Cu8In(100) slab in I4/mmm, 3.9 Å film by hybrid DFT (HSE06) → D(E) averaged from about 0.2 eV below to about 0.2 eV above EF 0.225 states/eV per atom
Zr3Co2NiSi3 in P3m1 by BEEF-vdW → D(E) averaged from about 0.2 eV below to about 0.2 eV above EF 0.352 states/eV per atom
CrPt3 in Pmmn by TM (remark: not the ground state) → D(E) averaged from about 0.2 eV below to about 0.2 eV above EF 1.282 states/eV per atom, spin polarisation in the vicinity of the Fermi level 65.29 %, maximum local spin moment 2.366 μ_B [experiment: CrPt3 (Pm-3m): ordered moment 2.88 μB (for Cr, polarized neutron diffraction)]
Al4SnC2Se in P-6m2, on the lattice of Sc4SnC2Se by DFT (r2SCAN) → D(E) averaged from about 0.2 eV below to about 0.2 eV above EF 0.195 states/eV per atom
Ru4C2SSe in P-6m2 by HSE03+SOC → D(E) averaged from about 0.2 eV below to about 0.2 eV above EF 0.464 states/eV per atom
half-Heusler ScPtSn by DFT (LDA) → D(E) averaged from about 0.2 eV below to about 0.2 eV above EF 0.902 states/eV per atom, average vF 3.468 10⁵ m/s
Mo3As in Pm-3n, on the lattice of Cr3As by DFT (r2SCAN) → D(E) averaged from about 0.2 eV below to about 0.2 eV above EF 0.426 states/eV per atom
MgTiAgIn in P4mm by vdW-DF → D(E) averaged from about 0.2 eV below to about 0.2 eV above EF 0.758 states/eV per atom, average vF 3.358 10⁵ m/s